Calculated properties

Crystal; Symmetry; System; Method; Remark; Result; experiment
Ti2ReB2 (titanium rhenium boride); P4/mbm; -; r2SCAN meta-GGA; -; "crystallographic density Dx 9.06 g/cm³; ΔE vs. competing phases -45 meV atom⁻¹; crystal binding energy relative to isolated atoms 6.76 eV atom⁻¹; total density of states (TDOS) at EF 0.21 per eV per atom"; -
Sr2ZnP2 (strontium zinc phosphide); Cmc2_1; zinc-on-phosphorus antisite, site at 0 0.17 0.72, multiplicity 4, Wyckoff letter a; HSE06 hybrid DFT; further charges may be stable; "trap level Et − Ev (+3/+1) 0.28 eV; trap depth Ec − Et (+3/+1) 1.27 eV; trap level Et − Ev (+1/0) 0.65 eV; trap depth Ec − Et (+1/0) 0.90 eV; trap level Et − Ev (0/−1) 0.99 eV; trap depth Ec − Et (0/−1) 0.56 eV"; -
hexagonal InGaO3; P6_3/mmc; applied [11-20]–[0001] shear of +3.38%; GW (G0W0@r2SCAN); -; calculated smallest valence-to-conduction band gap at the same k-point 3.549 eV; unstrained InGaO3 (β-Ga2O3 type, C2/m): band gap 3.3 eV (approximate)
CsNiC2N2Br; I4/mmm; neutral nitrogen vacancy, 28-atom supercell; BEEF-vdW; -; "total spin moment ms of the cell 4.938 Bohr magnetons; maximum atom-resolved spin moment 1.501 Bohr magnetons"; -
Y2AgAu3; P-3m1; -; r2SCAN meta-GGA; -; "N_4d(EF) of Y in states/(eV·Y atom) 0.84; N_4d(EF) of Ag in states/(eV·Ag atom) 0.048; N_5d(EF) of Au in states/(eV·Au atom) 0.065"; -
Ta-V-Sn compound TaVSn2; I4mm; at p = 1 GPa; DFT (PBEsol); -; lowest zone-center optical phonon frequency (negative if imaginary) 68.92 cm^-1; -
V-Cr-Ni compound V9Cr3Ni4; P4/mmm; -; r2SCAN meta-GGA; -; bulk modulus K 164 GPa; -
Ca-Ag-Zn compound CaAgZn; C2/m; -; r2SCAN meta-GGA; -; "shear elastic modulus 17 GPa; Young's modulus 47 GPa"; -
LuOsB2 (lutetium osmium boride); Pnma; (210) slab; r2SCAN meta-GGA; -; work function 4.19 eV; -
MoTe0.5Se1.5; P6_3/mmc; randomly mixed alloy; r2SCAN+rVV10; -; "mixing enthalpy 11.2 meV atom⁻¹; ΔH_mix/[x(1 − x)] 0.089 eV per shared site; crystallographic density Dx 6.97 g/cm³; (V − V_Vegard)/V_Vegard 1.1 %"; -
Ta-Fe-Hg compound TaFe4Hg; F-43m; -; MACE-MPA-0 (machine-learned potential); -; bulk modulus K 208 GPa; -
Cs2Ca2NpS6; C2/m; -; r2SCAN+rVV10; -; "hole effective mass along b 2.0 m0; valence-band hole effective mass at an angle of 9° to a 2.4 m0; hole effective mass at 9° from the normal to the ab plane 5.1 m0"; -
Y-Ni-In compound YNiIn5; P4/mmm; -; r2SCAN meta-GGA; -; "elastic constant C11 125 GPa; elastic constant C12 38.7 GPa; elastic constant C13 49.6 GPa; elastic constant C33 117 GPa; elastic constant C44 16.7 GPa; elastic constant C66 41.0 GPa"; -
Re2O5(SO4)2; Pba2; -; r2SCAN+rVV10; -; "exfoliation energy per unit area 15.9 meV Å⁻²; layer exfoliation energy (ΔE_exf) 38 meV atom⁻¹; ΔV_vac across the monolayer 1.52 eV; monolayer thickness t (top to bottom atomic plane) 4.46 Å"; -
amorphous Ga–Si–O (26.4 at.% Ga, 11.3 at.% Si and 62.3 at.% O); -; -; r2SCAN+rVV10; a learned potential made the glass; mass density ρm 4.10 g/cm³; -
Tl2Ra2Ca3Cu4O12; I4/mmm; -; r2SCAN+U; -; net magnetization 0.00 Bohr magnetons per atom; -
KNbS2 (potassium niobium sulfide); P6_3/mmc; -; r2SCAN with spin–orbit coupling; The undoped crystal's own electrons and holes change the coefficient by 10 μV/K or more up to 10¹⁸ per cm³ at 900 K, and the second set's often at heavier doping and lower temperature too. Those values hang on the gap, and on giving electrons and holes the same relaxation time. r2SCAN usually makes a gap too narrow. HSE06 gives these bands a gap of 1.29 eV; "σ/τ (undoped, 600 K) 0.00076 ×10¹⁸ per Ω m s; σ/τ (undoped, 900 K) 0.030 ×10¹⁸ per Ω m s"; -
amorphous Al–Si–Y–O (19.9 at.% Al, 12.7 at.% Si, 4.9 at.% Y and 62.5 at.% O); -; -; r2SCAN meta-GGA; a learned potential made the glass; ε(0) 7.251; -
Y-Au-Zn-Al compound Y2Au3ZnAl4; P-4m2; -; r2SCAN meta-GGA; -; "reflectance trough wavelength 410 nm; reflectivity at the dip wavelength 41 %"; -
Ba-Mg-Ag-Au compound BaMgAg2Au; Imm2; -; r2SCAN meta-GGA; -; DOS at EF 0.48 per eV per atom; -
Ce3CCl5; C2/c; -; r2SCAN+U; -; centre of gravity of the occupied Cl 3p states with respect to the top of the valence band -4.64 eV; -
CuInTe2(110) grown on SrAl4O7(001); -; -; r2SCAN+rVV10 with HSE06 band edges; -; "valence band discontinuity ΔEv (positive if higher in the film) 2.95 eV; conduction band discontinuity ΔEc (positive if higher in the film) -1.81 eV"; -
Y3O4Br; Cmcm; interstitial O; HSE06 hybrid DFT; -; "trap level Et − Ev (0/−2) 2.87 eV; trap depth Ec − Et (0/−2) 2.90 eV"; -
rhombohedral Th2Fe7; R-3m; -; r2SCAN meta-GGA; -; bulk modulus K 116 GPa; -
bismuth triborate (BiB3O6); C2; -; r2SCAN+rVV10; -; bulk modulus K 55 GPa; bulk modulus 38 GPa (high-pressure powder XRD)
barium metavanadate (BaV2O6); P-31m; -; r2SCAN with spin–orbit coupling; -; intrinsic thermopower at 900 K with a scattering rate proportional to the density of states 680 μV K⁻¹; -
C8H12N2O3; P-1; -; r2SCAN+rVV10; -; "N 2p PDOS per atom integrated over occupied states 3.1; centre of gravity of the occupied N 2p states with respect to the top of the valence band -6.51 eV"; -
Al5P3S3; Pmm2; -; r2SCAN meta-GGA; signs depend on the cell's orientation; "optical-phonon contribution to the Pockels tensor element r23 -0.32 pm/V; optical-phonon contribution to the Pockels tensor element r42 -0.38 pm/V; optical-phonon contribution to the Pockels tensor element r33 0.09 pm/V"; -
RhSbSe; P2_13; substitutional arsenic on the selenium site, at the allowed chemical potentials that minimize its formation energy; r2SCAN with HSE06 band edges; -; formation energy with the Fermi level at midgap 0.49 eV; -
Sr3W2O9 (strontium tungsten oxide); R-3c; -; r2SCAN meta-GGA; -; "calculated Eg^dir 3.93 eV; calculated band gap with SOC 3.80 eV"; -
CuIn2Se4 (copper indium selenide); C2/m; -; r2SCAN+rVV10; -; "width of the hyperbolic region 0.33 eV; average interband dielectric loss factor ε″ over the 800–2500 nm band 6.9"; -
Sc-Mg-Co compound ScMg2Co; P4mm; -; r2SCAN meta-GGA; -; "colour parameter L* 78; CIELAB a* 0.00; CIE 1976 b* coordinate -2; chroma C* 3"; -